We ran DFT-r2SCAN on RaBe2Si2O7 in Pmn2_1, orthorhombic and found that its formation energy from the elements is -3.1 eV per atom.

We ran r2SCAN+rVV10 on RuBr2F in Immm, orthorhombic and found that its magnetization M is 0.2 μB/atom.

We ran r2SCAN with spin–orbit coupling on electrons in SmCuPb in P63mc (remark: The undoped crystal's own electrons and holes change the coefficient by 10 μV/K or more up to 10²¹ per cm³ at 300 K, up to 10²¹ at 600 K and up to 10²¹ at 900 K, and the second set's often at heavier doping and lower temperature too. Those values hang on the overlap, and on giving electrons and holes the same relaxation time. r2SCAN can close a real gap. In the DFT code and without spin-orbit coupling, HSE06 gives these bands no gap) and found that its S (600 K, doping 1e+18 cm⁻³) is -31 μV/K, its S (600 K, doping 1e+19 cm⁻³) is -32 μV/K, its S (600 K, doping 1e+20 cm⁻³) is -34 μV/K and its S (600 K, doping 1e+21 cm⁻³) is -39 μV/K.

When alpha-Tl is calculated with DFT-r2SCAN, the orbital-resolved DOS at EF for Tl 6s (eV⁻¹ per Tl atom) is 0.091 and the orbital-resolved DOS at EF for Tl 6p (eV⁻¹ per Tl atom) is 0.30.

We ran DFT-r2SCAN on the Mössbauer hyperfine parameters of 155Gd in GdCo2B2 in I4/mmm, tetragonal and found that its Gd isomer shift relative to the SmPd3 source is 0.40 mm/s, its electric quadrupole interaction parameter eQV_zz for gadolinium is -9.03 mm/s, its EFG tensor eigenvalue Vzz for Gd is -20.5 ×10²¹ V/m² and its asymmetry parameter of the electric field gradient at Gd is 0.00.

We ran DFT-r2SCAN on Sr6GaN5 in P6_3/mcm, hexagonal and found that its in-plane electron effective mass m*ab is 0.37 m_e and its electron effective mass along [001] is 0.32 m_e.

When Ag2WO4 in Pnn2, orthorhombic is calculated with r2SCAN0 (remark: without LO-TO splitting), the highest-frequency Γ mode without LO–TO splitting is 934 1/cm. In the lab, Ag2WO4 (Fd-3m) shows a highest zone-centre phonon of 912 cm⁻¹ (powder, micro-Raman).

We ran r2SCAN+rVV10 with HSE06 band edges on an In2Se3-tet/GaSe van der Waals heterostructure and found that its conduction band step from GaSe to In2Se3-tet is -0.622 eV.